At the PET-OMAD-S (machine-learned potential) level, Mg₂SrS₃ (space group P-3m1) shows a wavenumber of the lowest-lying optical phonon at the Brillouin zone centre (negative if imaginary) of 105.0 cm⁻¹, an isotropically averaged linear thermal expansion coefficient (TEC) at 300 K of 17.02 10⁻⁶/K, a CTE perpendicular to c at 300 K of 19.68 10⁻⁶/K, a CTE ∥ c at 300 K of 11.71 10⁻⁶/K, a mode-averaged Grüneisen parameter at T = 300 K of 1.773 and a Cp (300 K) of 141.78 J/(mol K).

According to PET-OMAD-S (machine-learned potential), Cd₂SrO₃ (space group P-3m1) has a wavenumber of the lowest-lying optical phonon at the Brillouin zone centre (negative if imaginary) of 79.09 cm⁻¹, an isotropically averaged linear thermal expansion coefficient (TEC) at 300 K of 15.63 10⁻⁶/K, a CTE perpendicular to c at 300 K of 12.98 10⁻⁶/K, a CTE ∥ c at 300 K of 20.94 10⁻⁶/K, a mode-averaged Grüneisen parameter at T = 300 K of 2.052 and a Cp (300 K) of 138.12 J/(mol K).

At the PET-OMAD-S (machine-learned potential) level, NbW (space group Cmme) shows a wavenumber of the lowest-lying optical phonon at the Brillouin zone centre (negative if imaginary) of 91.04 cm⁻¹, an isotropically averaged linear thermal expansion coefficient (TEC) at 300 K of 5.736 10⁻⁶/K, a mode-averaged Grüneisen parameter at T = 300 K of 1.518, a Cp (300 K) of 47.84 J/(mol K) and a S(298.15 K) of 67.22 J/(mol K).

At the PBEsol level, CaInN (space group P4/nmm) shows a wavenumber of the lowest-lying optical phonon at the Brillouin zone centre (negative if imaginary) of 103.8 cm⁻¹, an isotropically averaged linear thermal expansion coefficient (TEC) at 300 K of 13.86 10⁻⁶/K, a CTE perpendicular to c at 300 K of 17.26 10⁻⁶/K, a CTE ∥ c at 300 K of 7.056 10⁻⁶/K, a mode-averaged Grüneisen parameter at T = 300 K of 1.541 and a Cp (300 K) of 67.59 J/(mol K).

According to PET-OMAD-S (machine-learned potential), hcp Cu has a wavenumber of the lowest-lying optical phonon at the Brillouin zone centre (negative if imaginary) of 105.2 cm⁻¹, an isotropically averaged linear thermal expansion coefficient (TEC) at 300 K of 15.89 10⁻⁶/K, a CTE perpendicular to c at 300 K of 14.96 10⁻⁶/K, a CTE ∥ c at 300 K of 17.76 10⁻⁶/K, a mode-averaged Grüneisen parameter at T = 300 K of 2.088 and a Cp (300 K) of 24.23 J/(mol K). Experimentally, Cu (Fm-3m) has a linear thermal expansion coefficient of 17 10⁻⁶/K (mean value), a linear thermal expansion coefficient of 16.8 10⁻⁶/K (OFHC copper), a linear thermal expansion coefficient of 17 10⁻⁶/K (annealed), a Grüneisen parameter of 1.96 (derived from expansion, compressibility and heat capacity) and a heat capacity of 24.8 J/(mol K) (300 K).

According to r2SCAN, Nb3Au (space group Pm-3n) has a wavenumber of the lowest-lying optical phonon at the Brillouin zone centre (negative if imaginary) of 78.53 cm⁻¹, an isotropically averaged linear thermal expansion coefficient (TEC) at 300 K of 7.782 10⁻⁶/K, a mode-averaged Grüneisen parameter at T = 300 K of 1.946, a Cp (300 K) of 100.80 J/(mol K) and a S(298.15 K) of 152.80 J/(mol K).

At the PBEsol level, rhombohedral BaTiO3 (space group R3m) (at 8 GPa) shows a wavenumber of the lowest-lying optical phonon at the Brillouin zone centre (negative if imaginary) of 68.74 cm⁻¹, an isotropically averaged linear thermal expansion coefficient (TEC) at 300 K of 3.140 10⁻⁶/K, a CTE perpendicular to c at 300 K of 5.005 10⁻⁶/K, a CTE ∥ c at 300 K of -0.592 10⁻⁶/K, a mode-averaged Grüneisen parameter at T = 300 K of 0.664 and a Cp (300 K) of 100.20 J/(mol K). Measurements on BaTiO3 (P4mm) at ambient pressure find a linear thermal expansion coefficient of 10 10⁻⁶/K (typical commercial ceramic), a linear thermal expansion coefficient of 6.2 10⁻⁶/K (single crystal, along c, 277 to 293 K) and a heat capacity of 102.5 J/(mol K) (298 K). Measurements on BaTiO3 (tetragonal perovskite, P4mm) at ambient pressure find a Grüneisen parameter of 1 (293 K). Measurements on BaTiO3 (tetragonal, P4mm) at ambient pressure find a linear thermal expansion coefficient of 15.7 10⁻⁶/K (single crystal, in the basal plane, 293 K).

At the r2SCAN level, RuAsSe (space group P2₁/c) shows a wavenumber of the lowest-lying optical phonon at the Brillouin zone centre (negative if imaginary) of 120.2 cm⁻¹, an isotropically averaged linear thermal expansion coefficient (TEC) at 300 K of 6.806 10⁻⁶/K, a mode-averaged Grüneisen parameter at T = 300 K of 1.426, a Cp (300 K) of 69.06 J/(mol K) and a S(298.15 K) of 80.37 J/(mol K).

At the r2SCAN level, Pt₂Al₃ (space group P-3m1) shows a wavenumber of the lowest-lying optical phonon at the Brillouin zone centre (negative if imaginary) of 113.2 cm⁻¹, an isotropically averaged linear thermal expansion coefficient (TEC) at 300 K of 8.780 10⁻⁶/K, a mode-averaged Grüneisen parameter at T = 300 K of 1.901, a Cp (300 K) of 114.95 J/(mol K) and a S(298.15 K) of 146.30 J/(mol K).

At the r2SCAN level, TaNi₂Si₂ (space group I4/mmm) shows a wavenumber of the lowest-lying optical phonon at the Brillouin zone centre (negative if imaginary) of 134.1 cm⁻¹, an isotropically averaged linear thermal expansion coefficient (TEC) at 300 K of 8.349 10⁻⁶/K, a mode-averaged Grüneisen parameter at T = 300 K of 1.923, a Cp (300 K) of 110.25 J/(mol K) and a S(298.15 K) of 129.85 J/(mol K).

At the PET-OMAD-S (machine-learned potential) level, Ba2AuP (space group Fm-3m) shows a wavenumber of the lowest-lying optical phonon at the Brillouin zone centre (negative if imaginary) of 63.06 cm⁻¹, an isotropically averaged linear thermal expansion coefficient (TEC) at 300 K of 19.22 10⁻⁶/K, a mode-averaged Grüneisen parameter at T = 300 K of 1.730, a Cp (300 K) of 100.84 J/(mol K) and a S(298.15 K) of 199.76 J/(mol K).

At the PBEsol level, monoclinic Ag₂CO₃ shows a wavenumber of the lowest-lying optical phonon at the Brillouin zone centre (negative if imaginary) of 18.52 cm⁻¹, an isotropically averaged linear thermal expansion coefficient (TEC) at 300 K of 23.52 10⁻⁶/K, a mode-averaged Grüneisen parameter at T = 300 K of 1.429, a Cp (300 K) of 109.86 J/(mol K) and a S(298.15 K) of 160.38 J/(mol K). Experiment gives it a heat capacity of 112.3 J/(mol K) (298.15 K, evaluated compilation) and a standard entropy of 167 J/(mol K) (298.15 K, evaluated compilation).

According to PBEsol, SrGeN₂ (space group I-42d) has a wavenumber of the lowest-lying optical phonon at the Brillouin zone centre (negative if imaginary) of 129.4 cm⁻¹, a mean clamped-ion dielectric constant of 5.796, an isotropically averaged linear thermal expansion coefficient (TEC) at 300 K of 9.142 10⁻⁶/K, a mode-averaged Grüneisen parameter at T = 300 K of 1.286, a Cp (300 K) of 78.12 J/(mol K) and a S(298.15 K) of 88.00 J/(mol K).

At the PBEsol level, Ba₂RhVO₆ (space group Fm-3m) shows a wavenumber of the lowest-lying optical phonon at the Brillouin zone centre (negative if imaginary) of 130.5 cm⁻¹, an isotropically averaged linear thermal expansion coefficient (TEC) at 300 K of 9.744 10⁻⁶/K, a mode-averaged Grüneisen parameter at T = 300 K of 1.954, a Cp (300 K) of 205.7 J/(mol K) and a S(298.15 K) of 213.0 J/(mol K).

According to r2SCAN, Ta₂MoSi₆ (space group C222) has a wavenumber of the lowest-lying optical phonon at the Brillouin zone centre (negative if imaginary) of 133.6 cm⁻¹, an isotropically averaged linear thermal expansion coefficient (TEC) at 300 K of 6.977 10⁻⁶/K, a mode-averaged Grüneisen parameter at T = 300 K of 1.641, a Cp (300 K) of 197.46 J/(mol K) and a S(298.15 K) of 200.70 J/(mol K).

At the r2SCAN level, TiAl (space group Pmma) shows a wavenumber of the lowest-lying optical phonon at the Brillouin zone centre (negative if imaginary) of 153.8 cm⁻¹, an isotropically averaged linear thermal expansion coefficient (TEC) at 300 K of 9.210 10⁻⁶/K, a mode-averaged Grüneisen parameter at T = 300 K of 1.425, a Cp (300 K) of 46.00 J/(mol K) and a S(298.15 K) of 48.04 J/(mol K). As measured, TiAl (δ) has a standard entropy of 52.3 J/(mol K) (298 K). As measured, TiAl (P4/mmm) has a linear thermal expansion coefficient of 11 10⁻⁶/K (296 to 1273 K) and a heat capacity of 49.24 J/(mol K) (298 K).

At the PBEsol level, HfO₂ (space group P4₂/nmc) (at 7.5 GPa) shows a wavenumber of the lowest-lying optical phonon at the Brillouin zone centre (negative if imaginary) of 112.8 cm⁻¹, an isotropically averaged linear thermal expansion coefficient (TEC) at 300 K of 7.948 10⁻⁶/K, a CTE perpendicular to c at 300 K of 7.052 10⁻⁶/K, a CTE ∥ c at 300 K of 9.739 10⁻⁶/K, a mode-averaged Grüneisen parameter at T = 300 K of 1.956 and a Cp (300 K) of 56.40 J/(mol K). Experiment gives HfO2 (monoclinic, P21/c) at ambient pressure a linear thermal expansion coefficient of 5.85 10⁻⁶/K (298 to 1273 K) and a linear thermal expansion coefficient of 5.6 10⁻⁶/K. Experiment gives HfO2 (phase not stated) at ambient pressure a linear thermal expansion coefficient of 5.8 10⁻⁶/K (293 to 1273 K) and a heat capacity of 60.3 J/(mol K) (298 K).

According to PBEsol, RhB (space group P-6m2) has a wavenumber of the lowest-lying optical phonon at the Brillouin zone centre (negative if imaginary) of 442.6 cm⁻¹, an isotropically averaged linear thermal expansion coefficient (TEC) at 300 K of 6.563 10⁻⁶/K, a CTE perpendicular to c at 300 K of 7.581 10⁻⁶/K, a CTE ∥ c at 300 K of 4.528 10⁻⁶/K, a mode-averaged Grüneisen parameter at T = 300 K of 1.772 and a Cp (300 K) of 39.84 J/(mol K).

According to PET-OMAD-S (machine-learned potential), Hf₂RuRh (space group Fm-3m) has a wavenumber of the lowest-lying optical phonon at the Brillouin zone centre (negative if imaginary) of 145.8 cm⁻¹, an isotropically averaged linear thermal expansion coefficient (TEC) at 300 K of 8.088 10⁻⁶/K, a mode-averaged Grüneisen parameter at T = 300 K of 1.908, a Cp (300 K) of 97.80 J/(mol K) and a S(298.15 K) of 153.68 J/(mol K).

At the PET-OMAD-S (machine-learned potential) level, WRuRhPt (space group Pmmm) shows a wavenumber of the lowest-lying optical phonon at the Brillouin zone centre (negative if imaginary) of 80.27 cm⁻¹, an isotropically averaged linear thermal expansion coefficient (TEC) at 300 K of 7.700 10⁻⁶/K, a mode-averaged Grüneisen parameter at T = 300 K of 2.527, a Cp (300 K) of 96.72 J/(mol K) and a S(298.15 K) of 135.72 J/(mol K).

According to r2SCAN, CuNb₂Sb₃ (space group P-4m2) has a wavenumber of the lowest-lying optical phonon at the Brillouin zone centre (negative if imaginary) of 91.27 cm⁻¹, an isotropically averaged linear thermal expansion coefficient (TEC) at 300 K of 9.523 10⁻⁶/K, a mode-averaged Grüneisen parameter at T = 300 K of 1.811, a Cp (300 K) of 147.00 J/(mol K) and a S(298.15 K) of 208.02 J/(mol K).

At the r2SCAN level, LaPdSb (space group F-43m) shows a wavenumber of the lowest-lying optical phonon at the Brillouin zone centre (negative if imaginary) of 102.4 cm⁻¹, an isotropically averaged linear thermal expansion coefficient (TEC) at 300 K of 12.93 10⁻⁶/K, a mode-averaged Grüneisen parameter at T = 300 K of 2.112, a Cp (300 K) of 74.94 J/(mol K) and a S(298.15 K) of 131.34 J/(mol K).

According to PET-OMAD-S (machine-learned potential), CaCd₂As₂ (space group P-3m1) has a wavenumber of the lowest-lying optical phonon at the Brillouin zone centre (negative if imaginary) of 64.95 cm⁻¹, an isotropically averaged linear thermal expansion coefficient (TEC) at 300 K of 15.41 10⁻⁶/K, a CTE perpendicular to c at 300 K of 12.13 10⁻⁶/K, a CTE ∥ c at 300 K of 21.96 10⁻⁶/K, a mode-averaged Grüneisen parameter at T = 300 K of 1.426 and a Cp (300 K) of 122.80 J/(mol K).

At the PBEsol level, BaAgBi (space group P-6m2) shows a wavenumber of the lowest-lying optical phonon at the Brillouin zone centre (negative if imaginary) of 44.63 cm⁻¹, an isotropically averaged linear thermal expansion coefficient (TEC) at 300 K of 16.14 10⁻⁶/K, a CTE perpendicular to c at 300 K of 12.84 10⁻⁶/K, a CTE ∥ c at 300 K of 22.73 10⁻⁶/K, a mode-averaged Grüneisen parameter at T = 300 K of 1.463 and a Cp (300 K) of 75.66 J/(mol K).